{"formula": "Si2ON2", "sg": "Cmc21", "xc": "SCAN", "lattice parameter along the a axis [angstrom]": 8.867, "lattice parameter b [angstrom]": 5.489, "lattice constant c [angstrom]": 4.846, "observed": "a = 8.872, b = 5.492, c = 4.849 Å (diffraction, on the paper's own axes)"}
{"formula": "SrYIr4", "sg": "F-43m", "xc": "r²SCAN", "R(450 nm) [%]": 65, "R(550 nm) [%]": 72, "R(633 nm) [%]": 71, "R(650 nm) [%]": 71}
{"formula": "clinopyroxene CaZnGe2O6", "sg": "C2/c", "case": "V on Zn's site, in the growth that favours it most", "xc": "r2SCAN with HSE06 band edges", "remark": "further charges may be stable", "defect formation energy ΔHD,q (q = +3, EF = EV) [eV]": -5.37, "defect formation energy ΔHD,q (q = +2, EF = EV) [eV]": -4.64, "defect formation energy ΔHD,q (q = +1, EF = EV) [eV]": -2.73, "defect formation energy ΔHD,q (q = 0, EF = EV) [eV]": 1.09, "defect formation energy ΔHD,q (q = -1, EF = EV) [eV]": 6.25}
{"formula": "Co5RhPt6", "sg": "Immm", "xc": "r²SCAN", "net spin moment [μB per atom]": 1.1}
{"formula": "Mg2ZnTe3", "sg": "Cc", "case": "antisite Te on the Zn sublattice (Te_Zn)", "xc": "r2SCAN+rVV10 with HSE06 band edges", "300 K emission peak width (FWHM) for capture of a VBM hole by the -1 charge state [eV]": 0.51}
{"formula": "LaBiO4", "sg": "C2/c", "case": "missing La atom (v_La)", "xc": "r2SCAN with HSE06 band edges", "remark": "further charges may be stable", "charge-state transition level (3+/+) referenced to the VBM [eV]": 1.23, "charge-state transition level (3+/+) under the CBM [eV]": 1.23, "charge-state transition level (+/-) referenced to the VBM [eV]": 1.39, "charge-state transition level (+/-) under the CBM [eV]": 1.06, "charge-state transition level (-/3-) referenced to the VBM [eV]": 2.33, "charge-state transition level (-/3-) under the CBM [eV]": 0.13}
{"formula": "CaRu2P2", "sg": "I4/mmm", "xc": "r2SCAN with spin–orbit coupling", "remark": "The undoped crystal's own electrons and holes change the coefficient by 10 μV/K or more up to 10²¹ per cm³ at 300 K, up to 10²¹ at 600 K and up to 10²¹ at 900 K, and the second set's often at heavier doping and lower temperature too. Those values, of which some even have their sign reversed, hang on the overlap, and on giving electrons and holes the same relaxation time. r2SCAN can close a real gap. HSE06 gives these bands no gap", "intrinsic a-axis conductivity normalised by the relaxation time τ at 300 K [×10¹⁸ per Ω m s]": 300, "intrinsic a-axis conductivity normalised by the relaxation time τ at 600 K [×10¹⁸ per Ω m s]": 300, "intrinsic a-axis conductivity normalised by the relaxation time τ at 900 K [×10¹⁸ per Ω m s]": 300, "intrinsic c-axis conductivity normalised by the relaxation time τ at 300 K [×10¹⁸ per Ω m s]": 470, "intrinsic c-axis conductivity normalised by the relaxation time τ at 600 K [×10¹⁸ per Ω m s]": 470, "intrinsic c-axis conductivity normalised by the relaxation time τ at 900 K [×10¹⁸ per Ω m s]": 470}
{"formula": "VMoO5", "sg": "P4/n", "case": "Fe substituting for V, 1 in 4", "xc": "r2SCAN+rVV10", "theoretical ε(lowest unoccupied) − ε(highest occupied) [eV]": 0.065}
{"formula": "K2MgSiTe4", "sg": "I-42m", "xc": "HSE", "theoretical minimum direct band gap [eV]": 1.97, "theoretical E_gap with SO coupling [eV]": 1.81, "theoretical spin-orbit-corrected direct band-gap energy [eV]": 1.93}
{"formula": "CsRb2At3", "sg": "P-3m1", "xc": "MS0", "ΔEf [eV per atom]": -1.6}
{"formula": "Ba2InO3Br", "sg": "P4/nmm", "case": "(100) facet, film thickness 6.4 Å", "xc": "r²SCAN", "surface energy per unit area [J/m²]": 0.8}
{"formula": "Be2SnSiAs4", "sg": "I-4", "xc": "HSE06 with spin–orbit coupling", "intrinsic S at 900 K [μV/K]": 48}
{"formula": "Zn4TaNbN6", "sg": "C2", "xc": "GGA-PBEsol", "conduction-band effective mass [m0]": 0.70}
{"formula": "YVO3", "sg": "C2/c", "xc": "r2SCAN+U", "∂Eg/∂p [meV/GPa]": -4.8, "theoretical V(dE_g/dV) [eV]": 0.86, "theoretical direct band gap deformation potential ∂Eg,dir/∂ln V [eV]": 0.86, "logarithmic volume derivative of the magnetic moment": 0.27, "bulk modulus [GPa]": 180}
{"formula": "ScFeAl", "sg": "Imma", "xc": "GGA-PBEsol", "maximum local magnetic moment [μ_B]": 1.56, "volume magnetization μ0M [T]": 0.32, "absolute spin polarisation at the Fermi level [%]": 25, "energy of the lowest non-ferromagnetic order relative to the ferromagnetic state [meV per magnetic atom]": 22}
{"formula": "SrAu9Zn3", "sg": "C2/m", "xc": "r²SCAN", "average Bader volume of Sr [Å^3]": 17.3, "average Bader volume of Au [Å^3]": 20.4, "average Bader volume of Zn [Å^3]": 11.7}